Simulation summary

Q: What does r²SCAN+rVV10 give for HgGaAlTe4 (I-4)?
A: The calculated energy gap is 1.19 eV.

Task: estimate the HSEsol result for HgK<sub>2</sub>SnTe<sub>4</sub> (#121).
Answer: calculated energy gap 1.13 eV

Q: What does r²SCAN+rVV10 give for Ag<sub>2</sub>KPS<sub>4</sub> (#121)?
A: The density is 3.89 g/cc, the formation energy with respect to competing phases is -22 meV atom⁻¹ and the E<sub>coh</sub> is 3.48 eV/atom.

Task: estimate the r2SCAN result for BaGaSbO (Pmc21).
Answer: density 5.48 g/cc, formation energy with respect to competing phases -59 meV atom⁻¹ and E<sub>coh</sub> 4.23 eV/atom

Measurements on Y2O3 (Ia-3) find a shear modulus of 66.3 GPa (single crystal, 295 K, Brillouin spectroscopy) and a Young's modulus of 170 GPa (ceramic).
Task: estimate the r2SCAN result for Y2O3 (R-3c).
Answer: modulus of elasticity in shear 67 GPa and Young's modulus 174 GPa

Q: What does rSCAN give for RbKF2 (P4/mmm) (remark: doubtful)?
A: The harmonic mean of the directional hole effective masses is 2.462 m_0.

Q: What does PBEsol, harmonic give for CaMgZr2N4 (R-3m)?
A: The PBEsol frequency of the lowest zone-center optical mode (imaginary given as negative) is 87 cm-1, the highest zone-centre vibrational frequency in PBEsol neglecting LO–TO splitting is 631 cm-1, the lowest cell-doubling zone-boundary phonon frequency from PBEsol (imaginary frequencies given as negative) is 58 cm-1, the largest imaginary phonon frequency from PBEsol (shown as negative, 0 if none) is 0 cm-1, the highest phonon frequency calculated with PBEsol is 631 cm-1 and the PBEsol mean phonon frequency ⟨ω⟩ is 348 cm-1.

As measured, SnV3 (cubic, Pm-3n) has a formation enthalpy of -66.9 kJ/mol, or -0.173 eV/atom (298 K).
Q: What does r2SCAN give for SnV<sub>3</sub> (#63)?
A: The formation energy from the elements is -0.10 eV/atom.

Task: estimate the PBE result for KCr3Te3 (P63/m).
Answer: density 5.44 g/cc, formation energy with respect to competing phases -10 meV atom⁻¹, E<sub>coh</sub> 3.31 eV/atom and electronic density of states at the Fermi level N(E<sub>F</sub>) 0.24 per eV per atom

Task: estimate the r2SCAN result for LiOsF6 (R-3).
Answer: density 5.15 g/cc, formation energy with respect to competing phases -122 meV atom⁻¹ and E<sub>coh</sub> 4.24 eV/atom

Task: estimate the HSE06@PBE result for a 2D sheet of SSeSnZn (#160) (3 layers) (remark: doubtful).
Answer: VBM depth below vacuum 5.31 eV

Task: estimate the GW (G₀W₀@HSE06) result for Cs<sub>2</sub>H<sub>17</sub> (#143) (start: HSE06).
Answer: calculated energy gap 5.73 eV

Q: What does r2SCAN give for CuPt<sub>7</sub> (#225)?
A: The average distance an electron travels between collisions at 300 K is 6.600 nm.

Q: What does r2SCAN give for orthorhombic scandium molybdate?
A: The formation energy from the elements is -2.67 eV/atom.

Q: What does r2SCAN give for Br<sub>4</sub>Na<sub>2</sub>OTi (#44)?
A: The low-frequency dielectric constant is 7.7.

Task: estimate the r²SCAN+U+rVV10 result for Cl<sub>6</sub>LiMoV (#149).
Answer: density 3.07 g/cc and formation energy with respect to competing phases 44 meV atom⁻¹